First-principles data

PET-MAD-S 1.6 (machine-learned potential) predicts that LaIrAs2 in R-3m has an elastic modulus C44 of 60.75 GPa, a Voigt-Reuss-Hill Poisson ratio ν_VRH of 0.268, an isotropic aggregate V_P of 4.226 km s⁻¹, a polycrystalline shear wave velocity of 2.378 km s⁻¹ and an elastic Debye temperature θ_D of 287.6 K.
r²SCAN gives Sc3PdAl3Ge2 in P-62m a volume per atom of 17.5 Å³ per atom.
r²SCAN gives LaFeGe2 in P-1 a stiffness matrix element C24 of -9.4 GPa, a stiffness matrix element C25 of -3.6 GPa, a stiffness matrix element C26 of 7.4 GPa, a stiffness matrix element C34 of -8.0 GPa, a stiffness matrix element C35 of 3.0 GPa and a stiffness matrix element C36 of -5.3 GPa.
Experiment gives FeCo2Ge (Fm-3m) a saturation moment per atom of 1.435 μB (full-Heusler). LDA gives Heusler FeCo2Ge a magnetic moment of 1.28 μB/atom.
r2SCAN+rVV10 with HSE06 band edges gives a selenium antisite on the bismuth site in guanajuatite (bismuth selenide) (Wyckoff 4c, x = 0.01, y = 0.25, z = 0.17, in the chemical potential limit that most favors the defect) an E_form (E_F at midgap) of 0.65 eV.
r2SCAN+rVV10 gives Rb3NaCe2Te6 in C2/m a hull distance of 50 meV atom⁻¹, a crystal binding energy relative to isolated atoms of 3.66 eV per atom, a calculated density of 4.78 g/cm3 and a ΔE_f with SOC of -1.384 eV per atom.
r2SCAN+rVV10 predicts that Fm-3m HoAs(100) on Cmcm InI(111) has a shortest interfacial contact distance of 2.95 Å and an interface dipole potential of -0.28 eV.
r²SCAN gives ZrSi2-type hafnium disilicide a reflectance at a wavelength of 450 nm of 52 %, a reflectance at a wavelength of 550 nm of 53 %, a reflectance at a wavelength of 633 nm of 53 % and a reflectance at a wavelength of 650 nm of 53 %.
r²SCAN predicts that Ca2ZnAsP in Cmc21 has an enthalpy of formation of -1.16 eV per atom.
HSE gives V3OF5 in C2/m a calculated min. direct gap of 0.47 eV.
r²SCAN gives Zr6Sn2O in P4/mnc an interband ε_2 at 0.5 eV of 51, an interband ε_2 at 0.75 eV of 55, an interband ε_2 at 1 eV of 48, an interband ε_2 at 1.25 eV of 38, an interband ε_2 at 1.5 eV of 29 and an interband ε_2 at 2 eV of 16.
HSE gives Ti2TeS2 in P21/m a calculated band gap of 0.27 eV.
WC gives ordered Mg0.5Hg0.5S in Cm an electron band mass of 0.15 mₑ.
r²SCAN gives Sc4NS in C2/m a ρ × λ (worst axis) of 205 ×10⁻¹⁶ Ω m².
GGA-PBEsol predicts that La2Mn3Pd9P4Te3 in P-6 has a calculated density of 8.66 g/cm3 and a density of states at the Fermi level of 0.43 per eV per atom.
r²SCAN predicts that Ta3B in P2/m has a volume per atom of 14.7 Å³ per atom.